Simulation summary

compound	symmetry	case	method	result	measured
Zr2Ga	I4/mcm	-	DFT (PBEsol)	theoretical energy band gap 0.0 eV	band gap 0 eV (C16, a metal, no gap)
thallium(I) uranate	P-3m1	temperature: 300	Boltzmann equation in r²SCAN+rVV10	mean κ_lat at room temperature obtained by solving the phonon Boltzmann equation with r2SCAN force constants 1.94 W/(m K)	-
CsI2Br	R3m	-	DFT (r2SCAN)	cell volume per atom 45 Å³ per atom	-
(010) gallium orthoniobate surface	Cmmm	13.4 Å thick film	HSE06@PBE	conduction band minimum below the vacuum level 4.6 eV	-
La2WO6	P2/c	-	DFT (r2SCAN)	ΔEf -3.3 eV per atom	La2WO6 (phase not stated): formation enthalpy -2807 kJ/mol
C15 ScAl2	Fd-3m	-	DFT (r2SCAN)	DOS within ~0.2 eV of EF 0.576 states/eV per atom	-
NaLaMn2Si2	P4mm	-	DFT (r2SCAN)	highest magnetic moment on any atom 3.75 μ_B; saturation magnetic polarisation Js 0.00 T; magnitude of the spin polarization at the Fermi level 0.0 %; magnetic energy difference ΔE = E_other − EFM (lowest-energy other order) -193 meV per magnetic atom	-
Na2ZnTiO4	P2/c	-	DFT (r2SCAN)	cell volume per atom 11 Å³ per atom	-
Li3TiS3Br	R3m	-	DFT (r2SCAN)	net spin moment 0.0 μB per atom	-
zincblende aluminium antimonide	-	-	DFT (PBEsol)	cell volume per atom 29 Å³ per atom	volume 28.86 Å³/atom (diffraction)
La2TaSbO8	P2	-	hybrid DFT (HSE06)	theoretical minimum vertical gap between the valence and conduction bands 5.10 eV; theoretical density 7.06 g cm⁻³; energy relative to the most stable decomposition products 27 meV/atom	-
SnP2S6	R3	-	DFT (r2SCAN)	net spin moment 0.0 μB per atom	-